Simulation summary

Crystal, Space group, System, Theory, Computed band gap [eV], experiment
rhombohedral LiLu2SbO6, "R3, no. 146", -, HSE06, 5.3, -
monoclinic Ti3IrSi4, "Pm, no. 6", +0.8% biaxial strain in the (001) plane, PBEsol, 0.0, -
tetragonal PdPtCuGa, "P4/nmm, no. 129", -, r2SCAN, 0.0, -
rock-salt CaSe, Fm-3m, "-3% biaxial strain in the (001) plane, other dimensions held", GW (G0W0 from PBE), 3.3, "unstrained CaSe (NaCl type, Fm-3m): band gap 3.85 eV (single crystal, 2 K, indirect, X conduction band to Γ valence band)"
rhombohedral YBi3O6, "R-3, no. 148", -, DD-r²SCANH with spin-orbit coupling, 3.8, -
rhombohedral Ge2AsTe2, "R-3m, no. 166", -, HSE06, 0.0, -
rhombohedral LaAlO3, R-3c, -0.5% biaxial strain in the (0001) plane, PBE0@PBE, 6.6, "unstrained LaAlO3 (perovskite, R-3c): band gap 5.6 eV"
rhombohedral MnRuO3, "R-3, no. 148", -, r²SCAN+U, 0.0, -
rhombohedral Eu2HBr4, "R-3m, no. 166", -, r2SCAN, 1.4, -
tetragonal Hf4CN2, "I4/mmm, no. 139", -, WC, 0.0, -
tetragonal Sr2CaNBi, "P4/mmm, no. 123", -, PBE0, 1.2, -
rock-salt NaBr, Fm-3m, "+3% biaxial strain in the (111) plane, other dimensions held", HSE06@PBE, 5.0, unstrained NaBr (Fm-3m): band gap 7.1 eV
Ba2Pd, R-3m, -, r²SCAN+rVV10, 0.0, -
alpha-MgH2, -, -1% uniaxial strain along [110], PBE0, 5.5, -
tetragonal Sc2MgNi2, "P4/mbm, no. 127", no spin, r2SCAN, 0.0, -
tetragonal LiTaOCl4, "I-4, no. 82", -, HSE06, 4.2, -